Simulation summary

When the ytterbium nickel carbide YbNiC₂ in #9 (spin-paired calculation) is calculated with r²SCAN, the E_form is -0.35 eV/atom.
We ran SCAN on InAl₂P₂As in #119 and found that its polycrystalline shear wave velocity is 3.004 km s⁻¹ and its θ_D from the mean sound velocity is 353.1 K.
When the Sc-Zr-Cu-Pb compound Sc₃Zr₃CuPb₂ in #189 is calculated with GGA-PBE, the volumetric mass density is 7.26 g cm⁻³, the formation energy ΔE_cp relative to the most competing phases is 106 meV atom⁻¹, the cohesive energy of the solid is 4.70 eV/atom and the electronic DOS g(E_F) is 1.67 per eV per atom.
Experiment gives ZnTe (F-43m) a volume of 28.22 Å³/atom (diffraction). We ran bond-order (force field) on ZnTe (zinc telluride) and found that its average volume per atom is 27.4 Å3/atom.
We ran optB86b-vdW on the sodium erbium indium telluride Na₂ErInTe₄ in #166 (remark: 4f levels left out) and found that its calculated minimum direct band gap is 0.63 eV.
When Li5Hg2Bi5 in I4mm is calculated with r2SCAN+rVV10, the volumetric mass density is 8.74 g cm⁻³, the formation energy ΔE_cp relative to the most competing phases is 31 meV atom⁻¹, the cohesive energy of the solid is 2.18 eV/atom and the electronic DOS g(E_F) is 0.31 per eV per atom.
We ran GGA-PBE on MoGe in P-6m2 and found that its average volume per atom is 16.0 Å3/atom.
We ran r2SCAN+rVV10 on K₂TeI₄ in #123 and found that its static dielectric constant ε_0 is 8.4.
We ran r²SCAN on CuZrF₆ (copper(II) hexafluorozirconate) in #87 and found that its average volume per atom is 15.8 Å3/atom.
We ran r2SCAN+rVV10 with independent particles and HSE06's gap, where absorption reaches 1 per μm on β-gallium(II) sulfide (remark: by direct transitions alone, 0.61 eV above the indirect gap) and found that its absorption onset (α = 1 μm⁻¹) is 2.94 eV.
When HfOSe in #129 is calculated with HSE, the calculated minimum direct band gap is 1.59 eV.
We ran GGA-PBEsol on LaNi2P2 in I4/mmm (on the lattice of CaNi2P2) and found that its electronic density of states near the Fermi level (within about 0.2 eV) is 0.341 states/eV per atom, its direction-averaged ω_p is 4.150 eV, its bare in-plane plasma frequency ω_p,ab is 3.910 eV, its ω_p ∥ c is 4.592 eV, its directionally averaged resistivity–mean free path product is 14.69 10⁻¹⁶ Ω m² and its ρλ figure of merit for basal-plane transport is 16.51 10⁻¹⁶ Ω m².
We ran r²SCAN on the calcium yttrium iron oxide Ca₂Y₂Fe₃O₉ in #1 and found that its magnetization M is 0.00 μB per atom.
We ran RPBE on the W-Ir-Cu compound W₂IrCu in #25 (remark: doubtful: it includes the strain energy of another functional's geometry) and found that its E_form is 0.06 eV/atom.
We ran r²SCAN on BaLaNiRuO₆ in #82 and found that its E_form is -2.28 eV/atom.
When the Mg-Rh-Al compound MgRh₃Al₂ in #164 is calculated with r²SCAN, the phonon-limited resistivity at 300 K along the most conductive direction (r2SCAN) is 2.64 μΩ-cm, the ratio of the largest to the smallest principal resistivity calculated with r2SCAN is 1.38, the ρ_ph(77 K) from Ziman's formula with r2SCAN is 0.34 μΩ-cm, the temperature coefficient of resistivity (TCR) due to electron-phonon scattering at 300 K, calculated with r2SCAN is 0.39 % per K, the τ_Drude (300 K, r2SCAN) is 62.2 fs and the r2SCAN plasma frequency is 5.20 eV.
When the europium nickel boride EuNi₄B₄ in #86 is calculated with GGA-PBE, the magnetization M is 0.00 μB per atom.
We ran vdW-DF-cx on the calcium indium bromide CaInBr₃ in #63 and found that its volumetric mass density is 4.18 g cm⁻³ and its formation energy ΔE_cp relative to the most competing phases is 0 meV atom⁻¹.
We ran PET-OMAD-S (machine-learned potential) on InBN₂ in #115 (+0.5% (001) biaxial strain) and found that its average volume per atom is 10.0 Å3/atom.
When CsIBr₂ (cesium dibromoiodide) in #166 is calculated with r2SCAN+rVV10, the average volume per atom is 38.4 Å3/atom.
We ran r2SCAN+U on the lithium manganese fluoride LiMn₂F₆ in #7 and found that its volumetric mass density is 3.57 g cm⁻³.
When the calcium magnesium boride CaMg₃B₄ in #187 is calculated with GGA-PBEsol, the average volume per atom is 13.5 Å3/atom.
Experimentally, unstrained BP (F-43m) has a volume of 11.77 Å³/atom (diffraction). When cubic boron phosphide (-1% axial strain in the [111] direction) is calculated with GGA-PBEsol, the average volume per atom is 11.4 Å3/atom.
When NaHF(BF₄) in #9 is calculated with r²SCAN, the magnetization M is 0.00 μB per atom.